PBE+D3(BJ) gives a 2D slab of VSn2S6 (C2/m, No. 12) (1 layer) a cleavage energy of 0.39 J/m².

PBEsol predicts that HfZrNb2O8 (Pm, No. 6) (-0.75% uniaxial strain along [001]) (remark: doubtful) has a density of states within about 0.4 eV of the Fermi level of 0.424 states/eV per atom.

PBEsol predicts that ZnO (+2.25% uniaxial strain along [0001]) (remark: without LO-TO splitting) has a highest zone-center phonon of 533 cm⁻¹. Experiment gives unstrained ZnO (P63mc) a highest zone-centre phonon of 551.7 cm⁻¹ (single crystal, 10 K, inelastic neutron scattering).

r²SCAN gives TlC2O2 (C2/m, No. 12) an electronic permittivity by r2SCAN of 4.27.

r²SCAN+rVV10 predicts that rutile TaO2 has a magnetic moment of 0.00 μB per atom.

LDA gives zircon LuVO4 a computed smallest direct gap of 2.950 eV. As measured, it has a band gap of 3.8 eV (single crystal).

r²SCAN predicts that InTaS2 (P-6m2) has a spin polarisation of the current, negative for the minority spin of 0.0 %.

r²SCAN+rVV10 gives Mg5Zn3Ta4O18 (P3, No. 143) a volume of 10.7 Å³ per atom.

PBE predicts that AuIn2Sn2 (C2/m, No. 12) has a density of states within about 0.2 eV of the Fermi level of 0.438 states/eV per atom.

SevenNet-0 (machine-learned potential) gives BaSrHf2O6 (Cmmm, No. 65) a volume of 14.5 Å³ per atom.

PBEsol predicts that KLi3Br4 (Pm-3m, No. 221) has a density of 3.165 g/cm³, a mean distance to the nearest neighbour of 2.920 Å, a lattice constant a of 5.839 Å, a mean distance from Li to its 6 nearest neighbours of 2.920 Å and a mean distance from K to its 6 nearest neighbours of 2.920 Å.

r²SCAN+rVV10 gives ZnCl2 (R3, No. 146) a density of 2.73 g/cm³, an energy above competing phases of 24 meV/atom and a cohesive energy of 2.83 eV/atom. Experimentally, ZnCl2 (phase not stated) has a density of 2.91 g/cm³ and a cohesive energy of 2.73 eV per atom (heats of formation).

PBEsol gives Cu_Co in D019 WCo3 (1 in 18) a lattice constant a of 5.058 Å, a lattice constant c of 4.053 Å, a mean distance from the doped site to its 12 nearest neighbours of 2.526 Å and a change in volume per atom of 0.490 %.

PW91 gives cubic CdSe (F-43m, No. 216) (-1.6% uniaxial strain along [001]) an electron effective mass of 0.05 electron masses. As measured, CdSe (F-43m) has an electron mass of 0.119 m_e (film, doped, 10.5 nm, 4.2 K, cyclotron resonance).

PW91 predicts that HfZr2CN2 (P-3m1, No. 164) (on the lattice of HfNb2CN2) has a density of states within about 0.2 eV of the Fermi level of 0.269 states/eV per atom.

PET-OMAD-S (machine-learned potential) gives bcc Ba a volume of 58.2 Å³ per atom. Experiment gives it a volume of 63.44 Å³/atom (300 K, diffraction).

PBEsol+DMFT at 600 K, paramagnetic predicts that Ag2MnGaO4 (C2/m, No. 12) (double counting: following, kelvin: 600) has a gap of the paramagnet by DMFT of 1.4 eV, a paramagnet's largest lasting local moment along one axis by DMFT of 3.9 μB and a largest instantaneous local moment along one axis by DMFT of 3.96 μB.

PBEsol predicts that ScAg2 (I4/mmm) has a density of 8.015 g/cm³, a mean distance to the nearest neighbour of 2.878 Å, a lattice constant a of 3.503 Å, a lattice constant c of 8.803 Å and a mean distance from the Ag site to its 10 nearest neighbours of 2.890 Å. In experiments on ScAg2 (I4/mmm), a = 3.519, c = 8.992 Å (MoSi2 type).

CHGNet 0.3.0 (machine-learned potential) predicts that 2H-ZnS (-1% biaxial strain in the (0001) plane) has a volume of 20.1 Å³ per atom. Measurements on unstrained ZnS (P63mc) find a volume of 19.81 Å³/atom (diffraction).

HSE06 gives Sb2OS2 (P4/nmm, No. 129) a computed least direct gap of 0.49 eV.

r²SCAN+rVV10 predicts that Cs3CuCl5 (C2/c, No. 15) has a density of 3.90 g/cm³, an energy above competing phases of 51 meV/atom and a cohesive energy of 3.26 eV/atom.

PBE predicts that Au2CuIn (P3m1) (on the lattice of Au2AgIn) has a mean Fermi velocity of 9.650 10⁵ m/s.

PBEsol gives Ag (+1.5% biaxial strain in the (001) plane, other dimensions held) a mean distance to the nearest neighbour of 2.887 Å, a shortest distance from Ag to its first shell of neighbours of 2.887 Å and a longest distance from Ag to its first shell of neighbours of 2.909 Å.

Boltzmann equation in PET-MAD, on a structure that the potential relaxed and DFT didn't predicts that Na3AgHf2O6 (C2/m, No. 12) (temperature: 300) has a mean lattice thermal conductivity at 300 K by the Boltzmann equation in a learned potential of 1.98 W/(m K), a lattice thermal conductivity in its best direction at 300 K by the Boltzmann equation in a learned potential of 2.51 W/(m K), a lattice thermal conductivity in its worst direction at 300 K by the Boltzmann equation in a learned potential of 1.38 W/(m K), a ratio of the best direction's lattice thermal conductivity to the worst's at 300 K by the Boltzmann equation in a learned potential of 1.81, a mean lattice thermal conductivity with one isotope of each element at 300 K by the Boltzmann equation in a learned potential of 1.98 W/(m K) and a mean width of the phonons, as a share of their frequency, at 300 K by the Boltzmann equation in a learned potential of 5.5 %.

revPBE gives SnZnO2 (P3m1, No. 156) (at 10 GPa) a volume of 14.1 Å³ per atom.

PBE predicts that KVTe2 (P21/m) has a largest atomic moment of 2.00 μB, a magnetisation of 0.20 T and a lead of parallel spins over the best other order of 0.0 meV per magnetic atom.

PBE+SOC gives RuMg (P-6m2, No. 187) (remark: doubtful) a density of states within about 0.2 eV of the Fermi level of 1.026 states/eV per atom and a mean Fermi velocity of 2.784 10⁵ m/s.

PBE0 predicts that HAlO2 (Pnnm) has a computed band gap of 8.69 eV.

r²SCAN gives HgInGaS4 (I-4, No. 82) a magnetic moment of 0.00 μB per atom.

r²SCAN predicts that TlInAs4P10 (Pnma, No. 62) has a density of 4.04 g/cm³ and a cohesive energy of 3.17 eV/atom.

r²SCAN gives LuAuSn (P63mc) a resistivity times mean free path, ρλ (along c) of 162.0 10⁻¹⁶ Ω m².

PBEsol predicts that TiSiC2 (R3m, No. 160) (+2% biaxial strain in the (0001) plane) has a lowest optical phonon at the zone centre (negative if imaginary) of 174.5 cm⁻¹, a mean lattice thermal conductivity at 300 K of 96.77 W/(m K), a lattice thermal conductivity across the c axis at 300 K of 114.7 W/(m K), a lattice thermal conductivity along the c axis at 300 K of 60.93 W/(m K) and a mean lattice thermal conductivity at 300 K with a single isotope of each element of 106.5 W/(m K).